{"formula": "rhombohedral Rb3 S8 Sn1 Y3", "sg": "R3̄m", "xc": "r²SCAN+rVV10", "ΔE_hull [meV per atom]": 21, "energy of cohesion [eV/atom]": 4.74, "ρ [g/cm3]": 3.54, "ΔHf (incl. SOC) [eV/atom]": -1.828}
{"formula": "A15-type V₃Ge", "case": "-2.4% uniaxial strain along [110]", "experiment": "unstrained V3Ge (Pm-3n): volume = 13.65 Å³/atom (diffraction)", "xc": "SevenNet-0 (machine-learned potential)", "average volume per atom [Å³/atom]": 13}